Within DFT-r2SCAN, trigonal Sr3CrTi2O9 in P-3m1, No. 164 is found to have an energy above the convex hull of 7 meV per atom, a cohesive energy (E_coh) of 6.12 eV atom⁻¹ and a volumetric mass density of 5.27 g cm⁻³. Within HISS, tetragonal HfTi2Au in P4/mmm, No. 123 (on the lattice of HfZr2Au) is found to have a theoretical energy gap of 0.00 eV. Within DFT-r2SCAN, rhombohedral Mg2Zn15Al2 in R-3m, No. 166 is found to have an average Bader volume of Mg of 7.2 Å3, an average Bader volume of Zn of 16.7 Å3 and an average Bader volume of Al of 14.9 Å3. Within DFT-HSE06, the neutral Sc_Rh defect in cubic ScRhNi4 in F-43m, No. 216 (24-atom cell) is found to have an electronic DOS in a window of about ±0.4 eV centered on the Fermi energy of 0.541 states/eV per atom, a spin polarization ratio near the Fermi energy of -52.25 %, a net spin magnetic moment per cell of 8.451 Bohr magnetons and a largest local magnetic moment (spin contribution) of 0.733 Bohr magnetons. Experiment gives MgZn2O3 (alloy, P63mc) a band gap of 3.99 eV (film, optical transmission). tetragonal MgZn2O3 in I-4m2, No. 119 (at 6 GPa) was studied in DFT-PBEsol, where its theoretical Eg (direct) equals 1.466 eV. Within r2SCAN + SOC, monoclinic NaIn5Br6 in C2/m, No. 12 is found to have an energy separation of the spin-split valence bands of 0.00 meV, a coefficient α of the SOC-induced valence-band spin splitting of 0.00 eV Å, a conduction band spin-splitting energy of 0.00 meV and a conduction-band spin-splitting constant α of 0.00 eV Å. monoclinic HfV2O6 in C2/m, No. 12 was studied in r2SCAN+U, where its volumetric mass density equals 5.10 g cm⁻³ and its energy relative to competing phases equals 57 meV per atom. Within r2SCANh, Bi8Ga16SeS31 in P1 is found to have a theoretical energy gap of 3.36 eV.